Simulation summary

| crystal | symmetry | case | measured | theory | remark | result |
|---|---|---|---|---|---|---|
| Hf$_4$C$_2$BiSe | P$\bar{6}$m2, no. 187 | - | - | r2SCAN meta-GGA | - | shear modulus 82.8 GPa; modulus of elasticity 210 GPa; Poisson's ratio ν 0.27; volumetric mass density 12.5 g cm⁻³; bulk modulus B 150 GPa; universal anisotropy index A^U 0.15 |
| AgUI$_6$ (silver uranium iodide) | P$\bar{3}$1m, no. 162 | - | - | r²SCAN+rVV10 | - | V$_{zz}$ at the Ag nucleus 1.14 ×10²¹ V/m²; EFG asymmetry parameter η at the Ag site 0.00; V$_{zz}$ at the I nucleus -17.8 ×10²¹ V/m²; EFG asymmetry parameter η at the I site 0.77; absolute value of eQV_zz/h at the iodine nucleus 296 MHz; highest I NQR frequency 81.3 MHz |
| CaVZnF6 | P312 | on the lattice of SrVZnF6 | - | HSE06 hybrid DFT | without LO-TO splitting | highest optical phonon frequency at Γ 395 cm-1 |
| RbAuPSe2S | C2/m | - | - | r²SCAN+rVV10 | - | m$_e$* (DOS) 0.74 m₀; N$_c$ at room temperature 1.6e+19 per cm³; gap to the next-higher conduction band 0.47 eV; valence-band hole effective mass 0.89 m₀; DOS effective mass m*$_{DOS}$ (holes) 1.7 m₀; effective density of states at the valence band edge at room temperature 5.5e+19 per cm³ |
| LuFe$_2$B$_2$ (lutetium iron boride) | I4/mmm, no. 139 | - | - | r2SCAN meta-GGA | - | ΔH$_f$ -0.42 eV atom⁻¹ |
| intermetallic Y$_2$Os(001) surface | I4/mmm, no. 139 | - | - | r²SCAN+rVV10 | - | specific surface energy 0.82 J/m² |
| ScRu2Ga2 | P4/mbm | - | - | r2SCAN meta-GGA | - | avg. Bader charge (Sc) 1.54 e; avg. Bader charge (Ru) -0.90 e; avg. Bader charge (Ga) 0.13 e |
| C$_{30}$H$_{28}$CuN$_8$O$_6$S$_2$ | P$\bar{1}$, no. 2 | - | - | r²SCAN+rVV10 | - | energy above hull (E$_{hull}$) 301 meV atom⁻¹; cohesive energy 4.93 eV atom⁻¹; volumetric mass density 1.59 g cm⁻³ |
| Ag$_5$BiSe$_4$ (silver bismuth selenide) | C2/m, no. 12 | - | - | r²SCAN shifted to the HSE06 gap + spin-orbit coupling | - | refractive index in the long-wavelength limit 4.00; high-frequency relative permittivity 16.0; index of refraction at 589 nm 3.65; zero-frequency electronic birefringence Δn(0) 0.144; birefringence (λ = 589 nm) 1.181; photon energy hν at the 1 per micron onset of direct absorption 1.01 eV |
| Y$_3$BiSb$_2$ (yttrium bismuth antimonide) | P$\bar{3}$m1, no. 164 | - | - | r²SCAN+rVV10 | - | electronic density of states N(E$_F$) with SO coupling 0.13 per eV per atom |
| YbYAl$_6$(BO$_3$)$_8$ | R32, no. 155 | - | - | r2SCAN meta-GGA | - | local magnetic moment on Yb 0.94 Bohr magnetons |
| Al$_2$TiCl$_8$ (aluminum titanium chloride) | C2/c, no. 15 | - | - | r²SCAN+U+rVV10 | - | V$_{zz}$ at the Al nucleus -1.71 ×10²¹ V/m²; EFG asymmetry parameter η at the Al site 0.43; absolute value of eQV_zz/h at the aluminum nucleus 6.08 MHz; highest Al NQR frequency 1.76 MHz; V$_{zz}$ at the Ti nucleus 4.77 ×10²¹ V/m²; EFG asymmetry parameter η at the Ti site 0.43 |
| Zr3Fe2Ir | P4/mmm | - | - | r2SCAN meta-GGA | - | lightness (L*) 77; colour parameter a* 1; b* coordinate in CIELAB colour space 3; C* (CIELAB color) 3 |
| TiCoPd | C2/m | - | - | r2SCAN meta-GGA | - | elastic constant C$_{11}$ 279 GPa; elastic constant C$_{12}$ 123 GPa; elastic constant C$_{13}$ 134 GPa; elastic constant C$_{22}$ 202 GPa; elastic constant C$_{23}$ 150 GPa; elastic constant C$_{33}$ 242 GPa |
| KLiCdO$_2$ (potassium lithium cadmium oxide) | C2/m, no. 12 | - | - | the study of doping limits (r²SCAN, against HSE06's band edges) | - | n-type Fermi-level pinning position below the conduction band edge 0.184 eV; p-type doping limit above the VBM 0.50 eV |
| intermetallic Ti$_6$AuGa(110) surface | Pm$\bar{3}$, no. 200 | outermost layer a half layer of Ti, subsurface 2 Ti and AuGa | - | r2SCAN meta-GGA | - | tensile surface stress τ averaged over in-plane directions 0.5 N/m |
| intermetallic FeNiRhCu | F$\bar{4}$3m, no. 216 | - | - | r2SCAN meta-GGA | - | volume magnetization μ$_{0M}$ 1.07 T; spin polarization ratio at the Fermi level -24 % |
| BiRuTe (bismuth ruthenium telluride) | P2$_1$/c, no. 14 | - | - | r2SCAN meta-GGA | - | c$_V$(298 K) 0.163 kJ/(kg K) |
| MnSc$_2$HfS$_6$ (manganese scandium hafnium sulfide) | R3, no. 146 | - | - | r2SCAN meta-GGA | - | root-mean-square displacement of Mn along one axis at 0 K 0.052 Å; root-mean-square displacement of Sc along one axis at 0 K 0.047 Å; root-mean-square displacement of Hf along one axis at 0 K 0.034 Å; root-mean-square displacement of S along one axis at 0 K 0.052 Å |
| Te$_2$Se | P6$_3$mc, no. 186 | Se vacancy, growth conditions most conducive to defect formation | - | r²SCAN+rVV10 with HSE06 band edges | further charges may be stable | ΔE$_f$(q = +2) with the Fermi energy at the VBM -0.26 eV; ΔE$_f$(q = +1) with the Fermi energy at the VBM 0.36 eV; ΔE$_f$(q = 0) with the Fermi energy at the VBM 0.93 eV |
| Cd$_3$Al$_2$S$_5$Se | R3, no. 146 | - | - | SevenNet-l3i5 (machine-learned potential) | - | lowest zone-centre optic mode frequency (negative when imaginary) 47.38 cm-1 |
| WSe$_2$ (tungsten selenide) | Pnma, no. 62 | - | WSe2 (P63/mmc): volume 20.26 Å³/atom (diffraction) | r2SCAN meta-GGA | - | cell volume per atom 22.6 A^3/atom |
| 1L-MoTeS/1L-HfSeS | - | - | - | HSE06 with r²SCAN's spin-orbit shift | - | calculated energy gap of the bottom layer 1.411 eV; calculated energy gap of the top layer 1.490 eV |
| CaMn$_8$S$_{16}$ (calcium manganese sulfide) | P$\bar{3}$m1, no. 164 | - | - | HSE06 hybrid DFT | - | calculated single-spin-channel band gap 2.06 eV |